DFT results

We ran revTPSS on rhombohedral Bi2Se3 (space group R-3m) and found that its bulk modulus B is 19 GPa. Experiment gives it a bulk modulus of 32.9 GPa (powder, equation-of-state fit).

When Cs2(SeH)I (space group P21/m) is calculated with r²SCAN+rVV10, the H–Se nearest-neighbor distance is 1.48 Å, the H–I nearest-neighbor distance is 2.91 Å and the Cs–Se nearest-neighbor distance is 3.76 Å.

We ran r²SCAN on MnPdAu2 (space group P4/mmm) and found that its position of the reflectivity dip is 440 nm and its reflectance at the dip is 47 %.

When wurtzite BeO (space group P63mc) is calculated with HSEsol, the elastic tensor component C33 is 512 GPa, the elastic tensor component C44 is 150 GPa and the elastic tensor component C66 is 169 GPa. Experimentally, it has a C33 of 491.6 GPa (bromellite, single crystal), a C44 of 147.7 GPa (bromellite, single crystal) and a C66 of 167 GPa (from X-ray data).

When Ba2AuSe2Br (space group R-3m) is calculated with DD-RSH-CAM, the theoretical energy band gap is 3.83 eV.

We ran r²SCAN+U on Mn3O4F2 (space group C2/m) and found that its shear modulus is 79.0 GPa, its tensile modulus is 208 GPa, its Poisson ratio is 0.32, its theoretical density is 4.80 g/cm3, its bulk modulus of elasticity is 186 GPa and its universal anisotropy index A^U is 2.4.

When NaVOF4 (space group P21/c) is calculated with r²SCAN, the V–O nearest-neighbor distance is 1.57 Å, the V–F nearest-neighbor distance is 1.79 Å and the Na–F nearest-neighbor distance is 2.26 Å.

We ran DD-r²SCANH on RbYIn2Br6 (space group R3) (on the lattice of RbYIn2Cl6) and found that its theoretical energy band gap is 4.43 eV.

When a Cr dopant on a Zn site in ZnCN2 (space group I-42d) is calculated with HSE, the ZPL energy for electron capture by the +1 charge state is 3.09 eV, the relaxation energy for electron capture in charge state +1 is 0.86 eV, the average phonon energy for electron capture in charge state +1 is 104 meV, the lower bound on the electron–phonon coupling strength (Huang–Rhys S) for electron capture at defect charge +1 is 8.3 and the photoluminescence peak energy for radiative recombination of a conduction-band electron with the defect in charge state +1 is 2.22 eV.

We ran r²SCAN on Pd5Cu7 (space group C2/m) and found that its density of states at the Fermi energy is 0.32 per eV per atom.

We ran PBEsol with the coupling to phonons on La6YCd (space group Fm-3m) and found that its Sommerfeld coefficient is 43.99 mJ/(mol K²).

We ran r²SCAN on AgSn (space group P21/m) and found that its small-sphere absorption in water over the 400–700 nm range is 12 μm²/μm³ and its small-sphere absorption in water over the 700–1350 nm range is 2.9 μm²/μm³.